Calculated properties

MoMn₂Al₅ in I4/mmm, No. 139, -1.5% strain applied along the [100] axis; HSEsol; density of states within about 0.2 eV of the Fermi energy: 0.310 states/eV per atom; spin polarisation near the Fermi level: -4.40 %; maximum local spin moment: 3.538 Bohr magnetons
BaSr₃H₄P₄ in Imm2, No. 44; PET-MAD-S 1.6 (machine-learned potential); min. optical phonon freq. at Γ (imag. as negative): -413.9 1/cm
LaSe(100) [Fm3̄m]/HoTe(100) [Fm3̄m] interface; r2SCAN+rVV10; interface separation energy: 1.17 J m-2; shortest interfacial contact distance: 2.81 Å; work function of LaSe minus that of HoTe: -0.982 eV
KNaTeO3·3H2O in P31c; HSE06; computed energy gap: 5.46 eV
Ba8P3NI4 in R-3m; r2SCAN+rVV10; minimum barium–nitrogen bond distance d_min: 2.93 Å; minimum barium–phosphorus bond distance d_min: 3.14 Å; minimum barium–iodine bond distance d_min: 3.62 Å
SrCu₂Ga₅ in Immm, No. 71; r2SCAN; EFG V_zz (Sr): 2.64 ×10²¹ V/m²; Sr quadrupolar asymmetry parameter η_Q: 0.42; magnitude of C_Q(Sr): 19.5 MHz; highest Sr NQR frequency: 3.20 MHz; EFG V_zz (Cu): 1.03 ×10²¹ V/m²; Cu quadrupolar asymmetry parameter η_Q: 0.32
TiCo₂Ni₆ in C2/m, No. 12; r2SCAN; magnetic moment: 0.71 μB/atom
C₇H₉Cl₂GaN in C2/m, No. 12; r2SCAN+rVV10; EFG V_zz (N): -4.66 ×10²¹ V/m²; N quadrupolar asymmetry parameter η_Q: 0.01; magnitude of C_Q(N): 2.30 MHz; highest N NQR frequency: 1.73 MHz; EFG V_zz (Ga): -9.98 ×10²¹ V/m²; Ga quadrupolar asymmetry parameter η_Q: 0.20
RbNpH₂Cl₈ in P1̄, No. 2; r2SCAN+rVV10; splitting between the top valence band and the next same-spin band: 0.35 eV
Cs3TlGa2O6 in C2/m; PBEsol; ΔH_f: -1.35 eV per atom
YTlP2Se6 in P21; HSE06; computed largest E_g near the Fermi energy: 2.229 eV; computed highest occupied to lowest unoccupied eigenvalue gap: 2.229 eV
Ag₂PdPt₃S₈ in P2/m, No. 10; r2SCAN; G: 28.8 GPa; Young's modulus of elasticity: 78.0 GPa; negative ratio of transverse to axial strain: 0.35; ρ: 7.11 g/cm³; bulk modulus B: 88.0 GPa; universal anisotropy factor A_U: 0.60
MnGa₄ in Im3̄m, No. 229, +4.5% [110]/[001] shear strain; HISS (remark: not the ground state); density of states within about 0.2 eV of the Fermi energy: 0.337 states/eV per atom; spin polarisation near the Fermi level: 20.56 %; maximum local spin moment: 3.129 Bohr magnetons [experiment: MnGa4 (Im-3m): ordered moment 0.8 μB (for Mn, at 1.5 K, by neutron powder diffraction, on a polycrystal)]
Am4Zr3TiO14 in R-3m; r2SCAN shifted to the HSE06 gap; index of refraction at 589 nm for light polarized perpendicular to the c-axis: 2.21; index of refraction along c at a wavelength of 589 nm: 2.22
Ca2ScSbO6 in P21/c, Zr on Sc's site, in the growth that favours it most; r2SCAN with HSE06 band edges; ΔE_f(q = +1) with the Fermi energy at the VBM: -3.33 eV; ΔE_f(q = -1) with the Fermi energy at the VBM: 6.43 eV
MgMnHfS₄ in Imma, No. 74; r2SCAN; average Bader volume per Mg atom: 6.6 Å3; average Bader volume per Mn atom: 11.5 Å3; average Bader volume per Hf atom: 12.3 Å3; average Bader volume per S atom: 29.8 Å3
BP₄S₃Br₃ in P2₁/m, No. 11; r2SCAN+rVV10; atomic volume: 25.2 Å^3/atom
Sr₂CePaP₄ in P2/m, No. 10; r2SCAN+rVV10; absolute value of the spin moment μ_S at the Ce site (SOC included): 0.81 Bohr magnetons; total spin magnetic moment with spin-orbit coupling: 0.89 μB per formula unit
YZr/a-SiO₂ interface; r2SCAN with HSE06 band edges (remark: a learned potential made the glass; doubtful); p-type barrier height: 6.10 eV
Hf₂C in P3̄m1, No. 164; TPSS; density of states within about 0.2 eV of the Fermi energy: 0.683 states/eV per atom; ⟨v_F⟩: 3.326 10⁵ m/s
BaMgSi in P4/nmm, No. 129, CB electrons; HSE06 + spin-orbit coupling; maximum PF/τ at 300 K: 1.0 ×10¹⁰ W/(m K² s); maximum PF/τ at 600 K: 4.8 ×10¹⁰ W/(m K² s); maximum PF/τ at 900 K: 11 ×10¹⁰ W/(m K² s)
CaAl₂O₄-II, self-trapped hole polaron; r2SCAN; polaron stabilization energy: 1.37 eV; level energy relative to the VBM (E − E_VBM): 3.14 eV; structural distortion energy ΔE_dist: 1.77 eV
Zr₃GaO in Cmcm, No. 63; r2SCAN; CIELAB lightness L*: 76; CIELAB a*: -2; CIELAB b*: 1; C*: 2
SbNO in Cc, No. 9; AM05 (remark: doubtful: it relaxed to a cell whose proportions differ from the given one's by over 8%); hole effective mass (harmonic mean over directions): 2.334 m_e; Voigt–Reuss–Hill shear modulus: 9.53 GPa; E_Hill: 24.88 GPa; Poisson's ratio (Hill): 0.305; longitudinal wave velocity of the polycrystalline aggregate: 2.839 km s⁻¹